Simulation summary

[DFT (r2SCAN)] orthorhombic B3V2 [Cmcm]: αV/3 at 300 K = 5.6 ppm/K, average linear thermal expansion coefficient between 300 and 1000 K = 7.5 ppm/K, mean linear CTE at 300 K (full QHA) = 5.7 ppm/K, electronic contribution to the thermal expansion coefficient = 0.1 ppm/K, thermodynamic Gruneisen parameter (300 K) = 1.48, rate of pressure rise with temperature at constant volume at 300 K = 4.7 MPa/K
[DFT (r2SCAN)] cubic Mg31O32Zn [Pm-3m]: αV/3 at 300 K = 10.8 ppm/K, average linear thermal expansion coefficient between 300 and 1000 K = 13.1 ppm/K, mean linear CTE at 300 K (full QHA) = 11.3 ppm/K, thermodynamic Gruneisen parameter (300 K) = 1.59, rate of pressure rise with temperature at constant volume at 300 K = 5.2 MPa/K, ZPE-induced relative change in equilibrium volume = 1.15 % of volume
[DFT (r2SCAN)] Lu2Si2O7 [C2/m]: αV/3 at 300 K = 2.0 ppm/K, average linear thermal expansion coefficient between 300 and 1000 K = 3.2 ppm/K, mean linear CTE at 300 K (full QHA) = 2.0 ppm/K, thermodynamic Gruneisen parameter (300 K) = 0.41, rate of pressure rise with temperature at constant volume at 300 K = 0.93 MPa/K, ZPE-induced relative change in equilibrium volume = 0.55 % of volume; vs experiment: linear thermal expansion coefficient 5.4 10⁻⁶/K (polycrystal, 295 to 1523 K, dilatometry up to 1250 °C)
[DFT (r2SCAN)] hexagonal Nb3S4 [P63/m]: αV/3 at 300 K = 8.2 ppm/K, average linear thermal expansion coefficient between 300 and 1000 K = 9.1 ppm/K, mean linear CTE at 300 K (full QHA) = 8.5 ppm/K, electronic contribution to the thermal expansion coefficient = 0.2 ppm/K, thermodynamic Gruneisen parameter (300 K) = 1.15, rate of pressure rise with temperature at constant volume at 300 K = 2.2 MPa/K
[DFT (r2SCAN)] FeCo3 [P4/mmm]: αV/3 at 300 K = 8.2 ppm/K, average linear thermal expansion coefficient between 300 and 1000 K = 8.9 ppm/K, mean linear CTE at 300 K (full QHA) = 8.6 ppm/K, thermodynamic Gruneisen parameter (300 K) = 1.44, rate of pressure rise with temperature at constant volume at 300 K = 4.9 MPa/K, ZPE-induced relative change in equilibrium volume = 0.45 % of volume
[DFT (r2SCAN)] Co2MnGe [Fm-3m]: αV/3 at 300 K = 9.8 ppm/K, average linear thermal expansion coefficient between 300 and 1000 K = 10.7 ppm/K, mean linear CTE at 300 K (full QHA) = 10.3 ppm/K, electronic contribution to the thermal expansion coefficient = 0.1 ppm/K, thermodynamic Gruneisen parameter (300 K) = 1.83, rate of pressure rise with temperature at constant volume at 300 K = 6.0 MPa/K
[DFT (r2SCAN)] orthorhombic Hf2MgO5 [Cmcm]: αV/3 at 300 K = 5.4 ppm/K, average linear thermal expansion coefficient between 300 and 1000 K = 6.7 ppm/K, mean linear CTE at 300 K (full QHA) = 5.6 ppm/K, thermodynamic Gruneisen parameter (300 K) = 1.07, rate of pressure rise with temperature at constant volume at 300 K = 2.5 MPa/K, ZPE-induced relative change in equilibrium volume = 0.64 % of volume
[DFT (r2SCAN)] CuAu-ordered Ga0.5Al0.5N: αV/3 at 300 K = 3.4 ppm/K, average linear thermal expansion coefficient between 300 and 1000 K = 5.1 ppm/K, mean linear CTE at 300 K (full QHA) = 3.4 ppm/K, thermodynamic Gruneisen parameter (300 K) = 0.82, rate of pressure rise with temperature at constant volume at 300 K = 2.0 MPa/K, ZPE-induced relative change in equilibrium volume = 0.75 % of volume
[DFT (r2SCAN)] cubic ordered Mg0.25Zn0.75Se [P-43m]: αV/3 at 300 K = 7.4 ppm/K, average linear thermal expansion coefficient between 300 and 1000 K = 8.0 ppm/K, mean linear CTE at 300 K (full QHA) = 7.7 ppm/K, thermodynamic Gruneisen parameter (300 K) = 0.81, rate of pressure rise with temperature at constant volume at 300 K = 1.3 MPa/K, ZPE-induced relative change in equilibrium volume = 0.43 % of volume
[DFT (r2SCAN)] monoclinic Ba2O3Zn [C2/c]: αV/3 at 300 K = 13.0 ppm/K, mean linear CTE at 300 K (full QHA) = 13.9 ppm/K, thermodynamic Gruneisen parameter (300 K) = 1.46, rate of pressure rise with temperature at constant volume at 300 K = 3.1 MPa/K, ZPE-induced relative change in equilibrium volume = 0.63 % of volume, volume V at T = 300 K = 17.67 Å³/atom; vs experiment: volume 17.36 Å³/atom (diffraction)
[DFT (r2SCAN)] rhombohedral GaO6Sc3 [R-3]: αV/3 at 300 K = 6.8 ppm/K, average linear thermal expansion coefficient between 300 and 1000 K = 8.3 ppm/K, mean linear CTE at 300 K (full QHA) = 7.0 ppm/K, thermodynamic Gruneisen parameter (300 K) = 1.37, rate of pressure rise with temperature at constant volume at 300 K = 3.8 MPa/K, ZPE-induced relative change in equilibrium volume = 0.76 % of volume